RaBaNb₂O₇ (space group Cmc2₁) was studied in r2SCAN, where its mean atomic volume equals 15.3 A^3/atom.
Within an optimally tuned hybrid (PBE-based), Ba(OH)I (space group Pnma) is found to have a tuned fraction of short-range exact exchange of 49.1 % and a Wannier spread Ω of the orbital used for tuning of 2.73 Å².
InSiI5 (space group P21/m) was studied in r²SCAN+rVV10, where its mean atomic volume equals 40.4 A^3/atom.
Within r²SCAN+rVV10, RbCuTe₂ (space group P4/nmm) is found to have a total magnetic moment per atom of 0.00 μB/atom.
Within HSE06@PBE, a sheet of PbBr2 (two layers, parallel, Br over a deeper Br) is found to have an electron affinity χ of 4.04 eV.
Cs2HgO2 (space group I4/mmm) was studied in r2SCAN, where its mean atomic volume equals 28.4 A^3/atom. Measurements on Cs2HgO2 (I4/mmm) find a volume of 27.46 Å³/atom (diffraction).
Within PET-OMAD-S (machine-learned potential), 2H-Si is found to have an incompressibility of 85 GPa. Experiment gives Si (Fd-3m) a bulk modulus of 98.8 GPa (300 K).
CeNH (space group P4/nmm) was studied in r²SCAN+rVV10, where its calculated density equals 6.06 g/cm^3 and its cohesion energy equals 5.01 eV/atom.
Within r²SCAN+rVV10, Sn2TeCl2 (space group R-3m) is found to have an electron DOS mass of 0.46 m0, a lightest principal electron mass of 0.20 m0, a heaviest principal electron mass of 1.46 m0, a vertical energy gap from the conduction band edge to the next band up of 0.79 eV, a hole density-of-states effective mass of 0.81 m0 and a hole effective mass in the lightest direction of 0.78 m0.
ZrSiC₂ (space group R3m) (+0.75% uniaxial strain along [0001]) was studied in PBEsol+SOC, where its hole eff. mass (directional harmonic avg.) equals 0.721 m0.
Within HSE06, GeCl₂ (space group Pnma) is found to have a theoretical smallest valence-to-conduction band separation at the same k-point of 3.88 eV.
Sn₂S₂TeSe (space group P3m1) (2 + 2 superlattice) was studied in PBE+D3(BJ), where its calculated density equals 5.573 g/cm^3, its mean nearest-neighbour distance equals 2.693 Å, its a equals 3.797 Å, its lattice constant c equals 24.25 Å, its average distance d_avg from Se to the 3 nearest atoms equals 2.711 Å and its average distance d_avg from Te to the 3 nearest atoms equals 2.919 Å.
CdIn₂ (space group Fm3̄m) was studied in r2SCAN, where its lowest zone-centre optic mode frequency (negative when imaginary) equals 84.95 cm^-1.
Within SevenNet-0+D3(BJ) (machine-learned potential), the point defect Hᵢ⁰ in ordered MoS₁.₇₅Se₀.₂₅ (space group P3m1) (48-atom cell, from the pure elements) is found to have an E_f of 0.93 eV.
GdAg₂ (space group I4/mmm) was studied in PBE, where its heat of formation equals -0.30 eV/atom.
InP (+2% uniaxial strain along [111], other dimensions held) was studied in GFN1-xTB (tight binding), where its lowest zone-centre optic mode frequency (negative when imaginary) equals 318.6 cm^-1.
Rh was studied in PBE, where its mean atomic volume equals 14.1 A^3/atom. Experiment gives Rh (Fm-3m) a volume of 13.75 Å³/atom (diffraction).
Sc4Ni3Al5 (space group Pm) was studied in PBE, where its heat of formation equals -0.56 eV/atom.
cotunnite (PbCl₂) (space group Pnma) was studied in r²SCAN, of the electrons alone, at long wavelengths, where its birefringence magnitude equals 0.058 and its index of refraction (n) equals 2.172. In experiments on it, the refractive index is 2.199 (cotunnite, at 589 nm).
Within PBE, MgO (at 3 GPa) is found to have an incompressibility of 165 GPa. In experiments on MgO (periclase, Fm-3m) at ambient pressure, the bulk modulus is 160 GPa (single crystal, 298 K, adiabatic).
LiSrSn2 (space group Cmcm) was studied in r2SCAN, where its mean atomic volume equals 27.0 A^3/atom.
Within r²SCAN with independent particles and HSE06's gap, at 589 nm, Rb₂Br₃ClF₂ (space group I4mm) (gap: HSE06, wavelength: 589, thickness: 500) is found to have a sub-direct-gap refractive index n(589 nm) of 1.82 and a birefringence Δn at 589 nm for a photon energy below the direct gap of 0.789.
Within r2SCAN, BaSb2 (space group P21/m) is found to have a calculated density of 5.82 g/cm^3, an energy relative to competing phases of -2 meV atom⁻¹, a cohesion energy of 3.27 eV/atom and a total DOS at the Fermi energy of 0.067 per eV per atom.
Within r²SCAN+rVV10, K2CdTe2 (space group Immm) is found to have a total magnetic moment per atom of 0.00 μB/atom.